DFT results

1. GdLu2H3O3 (space group I-4m2): PBEsol ΔSCF, scaled to measurement estimated energy of Ce³⁺'s lowest 4f-5d absorption 2.34 eV
2. cubic Sr3Lu2Si3O12 (space group Ia-3d, cubic), site: Sr: PBEsol ΔSCF, scaled to measurement estimated energy of Ce³⁺'s lowest 4f-5d absorption 2.57 eV
3. monoclinic Gd4O4(BO3)Cl (space group P21/c, monoclinic): PBEsol ΔSCF, scaled to measurement estimated energy of Ce³⁺'s lowest 4f-5d absorption 3.17 eV
4. monoclinic Cs2SrCaI6 (space group P21/c, monoclinic): PBEsol ΔSCF, scaled to measurement estimated energy of Ce³⁺'s lowest 4f-5d absorption 3.46 eV
5. triclinic Gd8Lu4Al17Si3O45N3 (space group P1, triclinic): r2SCAN+U ΔSCF, scaled to measurement estimated energy of Ce³⁺'s lowest 4f-5d absorption 1.90 eV
6. cubic Cs2NaAcH6 (space group Fm-3m, cubic): PBEsol ΔSCF, scaled to measurement (remark: in a strongly distorted host) estimated energy of Ce³⁺'s lowest 4f-5d absorption 2.35 eV
7. monoclinic lutetium sesquioxide (space group C2/m, monoclinic): r2SCAN+U ΔSCF, scaled to measurement estimated energy of Ce³⁺'s lowest 4f-5d absorption 2.64 eV